According to r²SCAN, a neutral vacancy on the yttrium sublattice in Y2FeAl4Ge2 (No. 139) (36 atoms per supercell) has a DOS within ~0.4 eV of E_F of 0.416 states/eV per atom.

According to r²SCAN, CaY2Au3 (No. 123) has a formation energy per atom of -0.89 eV per atom.

According to r²SCAN, Na2Li2TiS4 (No. 121) has a conduction-band effective mass of 2.80 m0.

According to r²SCAN, Eu3RuO7 (No. 63) has an electron effective mass for density of states calculations of 22 m0, a conduction band effective density of states N_c at 300 K of 2.6e+21 cm^-3, an energy offset of the next same-spin conduction band of 0.00 eV, an effective hole mass of 6.1 m0, a DOS effective mass m*_DOS (holes) of 13 m0 and a valence band effective density of states N_v at 300 K of 1.2e+21 cm^-3.

At the r²SCAN+rVV10 level, SrZnSb2 (No. 129) shows a Zn–Sb nearest-neighbor distance of 2.75 Å, a NN Sb–Sb separation of 3.10 Å and a Sr–Sb nearest-neighbor distance of 3.41 Å.

At the r²SCAN+rVV10 level, Ca3Mg2Cu2Sb4 (No. 164) shows a cell volume per atom of 25.1 A^3/atom.

At the r²SCAN+rVV10 level, Rb3Ce3PaTe8 (No. 166) shows a Pa–Te nearest-neighbor distance of 3.12 Å, a Ce–Te nearest-neighbor distance of 3.20 Å and a Rb–Te nearest-neighbor distance of 3.64 Å.

According to r²SCAN+U+rVV10, Cs3Cu2MnCl9 (P-3m1) has a number of electrons in occupied 3p states per Cl atom of 5.6 and a normalized first moment of the occupied Cl 3p projected density of states about E_F of -2.15 eV.

At the r²SCAN level, LBO (lithium triborate) shows a m*_h,∥c of 3.7 m0, a m_h* along a of 4.6 m0 and a b-axis hole effective mass of 11 m0.

According to HSE06+D3, ZnI2 (zinc iodide) (No. 164) (in the unit cell of ZnAt2) has a wavenumber of the lowest-lying optical phonon at the Brillouin zone centre (negative if imaginary) of 42.99 1/cm.

According to r²SCAN, NaAm(CO3)2 (No. 26) has a number of electrons in occupied 6d states per Am atom of 1.1, a band center ε_6d − E_VBM of occupied Am states of -5.39 eV, a number of electrons in occupied 5f states per Am atom of 6.2, a band center ε_5f − E_VBM of occupied Am states of -0.55 eV, a number of electrons in occupied 2p states per C atom of 1.4 and a band center ε_2p − E_VBM of occupied C states of -7.35 eV.

According to r²SCAN, Zr2CuGa3 (No. 194) has a real dielectric function ε_1(633 nm) of 8.8 and an imaginary part of the relative permittivity at 633 nm of 23.

At the Boltzmann equation in r²SCAN level, Mg2VO3 (No. 164) shows a r2SCAN BTE coherent share of κ_lat at 300 K of 0.88 % and a mean relative phonon linewidth at 300 K (BTE, r2SCAN) of 0.60 %.

According to r²SCAN, Mg6RhGa2 (No. 189) has an unscreened Drude plasma energy of 4.95 eV, a minimum principal-axis bare plasma energy ħω_p,min of 4.70 eV, a lowest bulk plasmon energy of 12.39 eV, a −ε′/ε″ (633 nm) of 0.67, an opaque-surface solar absorptance α_sol of 27 % and a T_lum (film thickness 10 nm) of 18 %.

At the r²SCAN+rVV10 level, Pt2S3 (platinum sesquisulfide) (No. 166) shows a G of 39.3 GPa, an elastic modulus of 96.6 GPa, a Poisson's ratio (μ) of 0.23, a calculated density of 8.99 g/cm^3, a bulk modulus B of 40.2 GPa and a universal elastic anisotropy (A_U) of 3.4.

At the r²SCAN with HSE06 band edges level, antisite boron on the phosphorus sublattice in Na3BP2 (No. 14) (Wyckoff 4e, fractional coordinates (0.45, 0.06, 0.73), defect formation energy minimized over allowed chemical potentials) shows a ΔH_f (E_F = E_VBM + E_g/2) of 3.31 eV.

According to r²SCAN+rVV10 with HSE06 band edges, manganese at the zinc position in CsErZnSe3 (No. 63) has a number of unpaired spins in charge state +1 of 4, a number of unpaired spins in charge state 0 of 5 and a number of unpaired spins in charge state -1 of 4.

At the r²SCAN+U shifted to the HSE06 gap level, Mg30CoFeO32 (P4/mmm) shows a static refractive index n(0) of 1.72, an ε_∞ of 2.97, a refractive index at 589 nm of 1.74, a long-wavelength birefringence of 0.002, a birefringence Δn at 589 nm of 0.002 and an Abbe number of 58.

According to r²SCAN+U shifted to the HSE06 gap, AgCoF3 (No. 167) has a static refractive index n(0) of 1.68, an ε_∞ of 2.81, a refractive index at 589 nm of 1.70, a long-wavelength birefringence of 0.001, a birefringence Δn at 589 nm of 0.001 and an Abbe number of 42.

At the GGA-PBEsol level, LaHfRh2 (No. 123) shows a cell volume per atom of 19.2 A^3/atom.

At the Meep, on r²SCAN level, Pm6HgS4 (No. 63) shows a polarization extinction ratio (PER) of the wire grid at 365 nm of 12.2 dB and a wire-grid polarizer transmittance at 365 nm of 60 %.

According to r²SCAN+rVV10 with HSE06 band edges, an interstitial hydrogen atom in In4As3P (No. 215) (under the most favorable growth conditions for the defect) has a formation energy in the +1 charge state with the Fermi level at the valence band maximum of 0.98 eV, a formation energy in the 0 charge state with the Fermi level at the valence band maximum of 1.63 eV and a formation energy in the -1 charge state with the Fermi level at the valence band maximum of 3.00 eV.

As measured, In0.25Ga0.75N (alloy, wurtzite, P63mc) has a band gap of 2.71 eV (film, spectroscopic ellipsometry). According to GGA-PBEsol, InGa3N4 (No. 38) (biaxial ε_∥ = -2%, (001) plane) has a computed direct band gap of 0.788 eV.

According to r²SCAN+rVV10, CeAg3Te3 (R-3) has a distance to the convex hull of 12 meV per atom, a cohesive energy of the solid of 3.73 eV per atom and a calculated density of 7.11 g/cm^3.